Calculated properties

| crystal | space group | system | functional | result | experiment |
|---|---|---|---|---|---|
| α-zinc orthovanadate | - | - | r2SCAN | electron effective mass for density of states calculations 10 m_0; NC (300 K) 8.1e+20 cm⁻³; energy offset of the second conduction band from the first 0.01 eV; effective mass of holes 1.9 m_0; mdh* 2.0 m_0; VB effective density of states at 300 K 7e+19 cm⁻³ | - |
| Ag3HS2 | R-3m | - | r²SCAN shifted to the HSE06 gap | refractive index in the long-wavelength limit 2.48; ion-clamped dielectric constant 6.16; refractive index at a wavelength of 589 nm 2.67; long-wavelength birefringence 0.254; birefringence (λ = 589 nm) 0.359; lowest photon energy with direct absorption coefficient α_dir ≥ 1 μm⁻¹ 3.15 eV | - |
| monoclinic Sr2NiTeO6 | P21/c | - | HSE06 | calculated Eg 3.8 eV | Sr2NiTeO6 (C2/m): band gap 3.71 eV (powder, 298 K, diffuse reflectance) |
| tetragonal CaZnGa2Al | I-4m2 | (001)-plane biaxial strain: +3% | HSE06 | mean density of states in a window of roughly ±0.2 eV centred on EF 0.200 states/eV per atom; mean biaxial stress (tension positive) 3.660 GPa | - |